Calculated properties

ScAg2Sn (Pmmn)
functional: r²SCAN
3d-projected local density of states at the Fermi level per eV per scandium atom: 0.91
4d-projected local density of states at the Fermi level per eV per silver atom: 0.039
5s-projected local density of states at the Fermi level per eV per tin atom: 0.016
5p-projected local density of states at the Fermi level per eV per tin atom: 0.21

CaNiSi2 (P6_3/mmc)
functional: r²SCAN
formation energy from the elements: -0.60 eV atom⁻¹

AgCuHgSnS4 (I-4)
functional: HSE06 with spin–orbit coupling
hole effective mass along the heaviest direction: 0.93 m_0
hole DOS effective mass: 1.3 m_0
hole effective density of states (Nv) at room temperature: 3.5e+19 cm⁻³

I4_1md TaAs (101)/R-3 CaSnF6 (01-12)
functional: r2SCAN+rVV10 with HSE06 band edges
remark: this method failed a lab check: a barrier's change between two metals on one substrate
n-type SBH: 0.88 eV
p-type SBH: 7.09 eV

CsInUBr6 (P-31c)
functional: HSE
theoretical Eg: 2.54 eV

Cu2TeS3 (Cc)
functional: r²SCAN
formation energy from the elements: -0.14 eV atom⁻¹

Sr6MgW4O18 (P1)
functional: r2SCAN+U
effective mass of holes at 2° to the b-axis: 18 m_0

ordered Al0.8Ga0.2N (Immm), -3.6% (001) biaxial strain
functional: r²SCAN
ε(0): 18.0

MgZrZn17 (R3m)
functional: r²SCAN
hyperbolic spectral bandwidth Δ(ħω): 0.00 eV
average interband contribution to Im(ε) in the 800–2500 nm range: 64

BaSrZn2O2Se2 (P3m1)
functional: r²SCAN
stiffness coefficient c11: 102 GPa
stiffness coefficient c12: 49.0 GPa
stiffness coefficient c13: 36.7 GPa
stiffness coefficient c33: 83.8 GPa
stiffness coefficient c44: 28.3 GPa
stiffness coefficient c14: -2.8 GPa

Ca3RhZn3 (P-1), Cu on the Zn site (CuZn) (3-fold site), substituted fraction x = 1/12
functional: GGA-PBEsol
energy of substitution: 0.71 eV

beta-TeO3, +0.8% (10-10) biaxial strain
functional: GGA-PBEsol
V/N: 11.8 Å³/atom
measured: unstrained TeO3 (R-3c): volume = 11.27 Å³/atom (diffraction)

Y3Zn2In4 (C2/m)
functional: r²SCAN
absorption cross section per particle volume (C_abs/V) for a small sphere immersed in water, 400 to 700 nm: 14 μm²/μm³
absorption cross section per particle volume (C_abs/V) for a small sphere immersed in water, 700 to 1350 nm: 6.1 μm²/μm³

Zn3HgW2O8 (P1)
functional: GGA-PBEsol
conduction-band effective mass: 0.60 m_0

KNaWO2F4 (P4/nmm)
functional: r²SCAN
main component Vzz of the EFG tensor at K: 1.23 ×10²¹ V/m²
potassium electric field gradient (EFG) asymmetry parameter: 0.00
magnitude of e²qQ/h at the K site: 1.80 MHz
frequency of the uppermost K NQR line: 0.900 MHz
main component Vzz of the EFG tensor at Na: -1.47 ×10²¹ V/m²
sodium electric field gradient (EFG) asymmetry parameter: 0.00

Al-O-N glass (42.9 at.% O and 14.3 at.% N, balance Al), C on the Al site (CAl), site-averaged
functional: r²SCAN
remark: the same calculation in HSE06 failed its lab check in oxides; a learned potential made the glass
ε(0/1+) − Ev: 2.83 eV
ε(1-/0) − Ev: 1.76 eV
ε(1-/1+) − Ev: 2.29 eV

LaBi3O6 (P6/mmm)
functional: r2SCAN+rVV10
theoretical density: 8.45 g/cm^3
E_compound − E_competing phases: 110 meV/atom
cohesive energy: 4.77 eV atom⁻¹

langasite-type La3Zn3Ge2SbO14
functional: r²SCAN
average QTAIM charge of La: 2.24 e
average QTAIM charge of Zn: 1.35 e
average QTAIM charge of Ge: 2.39 e
average QTAIM charge of Sb: 3.05 e
average QTAIM charge of O: -1.33 e

monoclinic HfO2, Y–H complex (Y_Hf–H_i)
functional: HSE
remark: shallow levels aren't counted
highest charge state in which the defect is stable: 1 e
most negative stable charge state: -2 e

La4Sn5Ge2 (P2/m)
functional: r²SCAN
real part ε1 of the complex permittivity for 633 nm light: -2.5
ε2 at 633 nm: 18

Cs6Au2Br3Cl (C2/m)
functional: r2SCAN with spin–orbit coupling
spin-splitting energy ΔE (VB): 0.00 meV
valence-band spin-splitting coefficient α: 0.00 eV Å
CB spin splitting: 0.00 meV
coefficient α of the linear-in-k spin splitting in the conduction band: 0.00 eV Å

Eu4OCl6 (P6_3mc), T = 300 K
functional: r2SCAN+rVV10
lattice contribution to the thermal conductivity along a within one grain of size 100 nm: 0.71 W/mK
lattice thermal conductivity along the b axis within a single 100 nm grain: 0.71 W/mK
single-grain lattice thermal conductivity κl (c axis, 100 nm grain): 0.66 W/mK

Ni2VSn (C2/m)
functional: r²SCAN
theoretical fundamental gap including spin–orbit effects: 0.00 eV

PtZnPb2O6 (R3)
functional: PET-OMat-S (machine-learned potential)
K0: 58 GPa